Computed values

When chalcopyrite GaAgS2 [No. 122] (+0.75% uniaxial strain along [001]) is calculated with r²SCAN, the lowest zone-center optical phonon frequency (negative if imaginary) is 34.92 cm-1, the mean electronic dielectric constant ε_∞ is 6.251 and the long-wavelength index of refraction (isotropic average) is 2.500. Measurements on unstrained GaAgS2 (I-42d) find an electronic permittivity of 5.7 (optical reflectivity). Measurements on unstrained GaAgS2 (chalcopyrite, I-42d) find a refractive index of 2.4.
We ran r2SCAN+U on LiMnO5As [No. 2] and found that its B/G is 1.48, its speed of sound (longitudinal) is 6.68 km s⁻¹, its sound velocity v_T (shear mode) is 3.98 km s⁻¹, its average speed of sound is 4.41 km s⁻¹, its θ_Debye is 602 K and its minimum lattice contribution to the thermal conductivity is 1.7 W/m-K.
We ran r2SCAN+DMFT at 600 K with a fixed double counting, paramagnetic on Ga6Ti [No. 139] (double counting: fixed, bands: r2scan, kelvin: 600) and found that its DMFT gap in the paramagnetic phase is 0.0 eV, its effective mass enhancement from dynamical mean-field theory is 1.07, its electronic specific heat coefficient γ per formula unit from dynamical mean-field theory is 7.1 mJ/(mol K²), its DMFT long-time local moment along one axis in the paramagnetic state, maximum over sites is 0.11 μB and its max. local √⟨m_z²⟩ (DMFT) is 1.61 μB.
When Bi2AgSr2 [No. 12] is calculated with r2SCAN+rVV10, the compression modulus is 39 GPa.
When TiPb2Si2O8 [No. 100] is calculated with r²SCAN, the mass density is 5.81 g/cm3, the decomposition energy (negative if stable) is 34 meV per atom and the cohesive energy E_c is 5.82 eV atom⁻¹.
When RuLa2C [No. 71] is calculated with r2SCAN+rVV10, the electric field gradient V_zz at La is -7.17 ×10²¹ V/m², the asymmetry parameter of the electric field gradient at La is 0.95, the unsigned quadrupole coupling constant (QCC) of La is 35.7 MHz, the highest-frequency La NQR line is 6.90 MHz, the electric field gradient V_zz at Ru is -29.0 ×10²¹ V/m² and the asymmetry parameter of the electric field gradient at Ru is 0.07.
When Cmcm YGe(010) on P42/mnm TiO2(100) is calculated with r2SCAN+rVV10 (remark: this method failed a lab check: work of separation), the separation work is 1.67 J/m^2.
We ran r2SCAN+rVV10 on alpha-SnO [No. 129] (no spin) and found that its atomic volume is 17 Å^3/atom. In the lab, SnO (P4/nmm) shows a volume of 18.13 Å³/atom (296 K, diffraction).
When Al2B6N5P3 [No. 156] (+2% uniaxial strain along [1-100]) is calculated with HSE, the calculated E_g is 0.9 eV.
When Ir5CrTi2 [No. 55] is calculated with r²SCAN, the magnetic moment per atom is 0.4 μB per atom.
When ZnS [No. 156] is calculated with r²SCAN, the modulus of rigidity (G) is 35.6 GPa, the elastic modulus (E) is 92.8 GPa, the Poisson's ratio is 0.30, the mass density is 4.13 g/cm3, the incompressibility K is 78.4 GPa and the universal elastic anisotropy index is 0.17. Experimentally, ZnS (phase not stated) has a Young's modulus of 74.5 GPa, a Poisson's ratio of 0.29 and a bulk modulus of 80.41 GPa (273 K). Experimentally, ZnS (wurtzite, P63mc) has a density of 4.1 g/cm³ (300 K). Experimentally, ZnS (β, F-43m) has a shear modulus of 31.2 GPa.
We ran r²SCAN on Ir2ZnMgBa4O12 [No. 11] and found that its modulus of rigidity (G) is 52 GPa and its elastic modulus (E) is 137 GPa.
When a neutral molybdenum-site vacancy (V_Mo) (site 3 of 3) in Mo3TiTe8 [No. 25] (24-atom cell) is calculated with HISS, the mean density of states in a window of roughly ±0.4 eV centred on E_F is 0.283 states/eV per atom.
When a neutral antimony interstitial (Sb_i) in ZrHfSbAs [No. 164] (32-atom cell, from the pure elements) is calculated with HSE (remark: doubtful: it includes the strain energy of another functional's geometry), the formation energy is 4.7 eV.
When P on Se's site in monoclinic InSe [C2/m] is calculated with DD-RSH-CAM, the (-/+) CTL above the VBM is 0.40 eV and the (-/+) CTL below the CBM is 1.27 eV.
We ran r²SCAN on Mg23La6Se [No. 225] and found that its unscreened Drude plasma frequency ħω_p is 1.94 eV, its lowest plasmon energy ħω_pl is 10.80 eV, its Q_LSP (−ε′/ε″) at 633 nm is 0.75, its solar absorptance α_s (opaque) is 33 %, its light transmittance τ_v of a 10 nm layer is 27 % and its absorptive part ε_2 of the interband dielectric function averaged from 800 to 2500 nm is 52.
When Mg2ZrZn6 [P6/mmm] is calculated with r²SCAN, the real part of the dielectric function at 633 nm is -14 and the ε″(633 nm) is 19.
When Ca3AsN(001) with a WSi2(001) overlayer, lattice match 4 is calculated with r2SCAN+rVV10 with HSE06 band edges (remark: this method failed a lab check: a barrier's change between two metals on one substrate), the Schottky barrier to the conduction band is 1.16 eV and the Schottky barrier to the valence band is 0.472 eV.
When Bi2Sr2S5 [No. 164] is calculated with HSE, the calculated E_g is 1.7 eV.
We ran r²SCAN on the (010) surface of DyTaN2 [Pnma] and found that its WF is 3.5 eV.
When valence-band holes in BiYS3 [No. 11] is calculated with r2SCAN + spin-orbit coupling, the Seebeck coefficient at 600 K and a carrier concentration of 1e+18 cm⁻³ is 572 μV K⁻¹, the Seebeck coefficient at 600 K and a carrier concentration of 1e+19 cm⁻³ is 374 μV K⁻¹, the Seebeck coefficient at 600 K and a carrier concentration of 1e+20 cm⁻³ is 187 μV K⁻¹ and the Seebeck coefficient at 600 K and a carrier concentration of 1e+21 cm⁻³ is 66 μV K⁻¹.
When Pb2CaBr5Cl [No. 8] is calculated with r2SCAN+rVV10, the average distance between each Br atom and its closest neighbour is 2.932 Å and the average distance between each Cl atom and its closest neighbour is 2.700 Å.
When Ga3Fe [No. 136] (temperature: 300) is calculated with Boltzmann equation in r2SCAN, the lattice thermal conductivity (κ_xx + κ_yy + κ_zz)/3 at 300 K in r2SCAN is 6 W/m-K, the smallest principal value of the lattice thermal conductivity tensor at 300 K from the Boltzmann transport equation with r²SCAN is 5.87 W/m-K, the κ_L,max/κ_L,min at 300 K (r2SCAN, BTE) is 1.03, the mean relative phonon linewidth at 300 K (BTE, r2SCAN) is 1.20 % and the relative coherence contribution to the lattice thermal conductivity at 300 K (BTE, r2SCAN) is 4.00 %. As measured, it has a thermal conductivity of 3.2 W/(m K) (300 K, less the electrons' part, lattice part).
When C15H13NO7S [No. 2] is calculated with r2SCAN+rVV10, the formation energy relative to the convex hull is 371 meV per atom, the cohesive energy E_c is 4.93 eV atom⁻¹ and the mass density is 1.62 g/cm3.